DFT results

1T-HfSe2 (P-3m1) (-1.6% uniaxial strain along [1-100]) was studied in vdW-DF3-opt1 (remark: without LO-TO splitting), where its maximum zone-center phonon frequency (no LO-TO splitting) equals 219 cm^-1.

Within DFT (PBEsol), ordered Cd0.6Mg0.4Se0.2Te0.8 (I-4m2) (1 GPa) (remark: without LO-TO splitting) is found to have a maximum zone-center phonon frequency (no LO-TO splitting) of 273 cm^-1.

Within r2SCAN meta-GGA, PbCd4Se5 (I-4) (remark: without LO-TO splitting) is found to have a maximum zone-center phonon frequency (no LO-TO splitting) of 183 cm^-1.

LaRuPbSi (P21/m) was studied in HSE06 hybrid DFT (remark: without LO-TO splitting), where its maximum zone-center phonon frequency (no LO-TO splitting) equals 394 cm^-1.

ordered LiGaSe1.5Te0.5 (C2) was studied in HSE06 hybrid DFT (remark: without LO-TO splitting), where its maximum zone-center phonon frequency (no LO-TO splitting) equals 336 cm^-1.

In experiments on FeS2 (Pnnm), the highest zone-centre phonon is 455 cm⁻¹ (Raman scattering). Within r2SCAN meta-GGA, orthorhombic FeS2 (remark: without LO-TO splitting) is found to have a maximum zone-center phonon frequency (no LO-TO splitting) of 458 cm^-1.

Within r2SCAN+rVV10, Ba2GdCl7 (P21/c) (remark: without LO-TO splitting) is found to have a maximum zone-center phonon frequency (no LO-TO splitting) of 262 cm^-1.

IrSe2F (R3m) was studied in r2SCAN+rVV10 (remark: without LO-TO splitting), where its maximum zone-center phonon frequency (no LO-TO splitting) equals 556 cm^-1.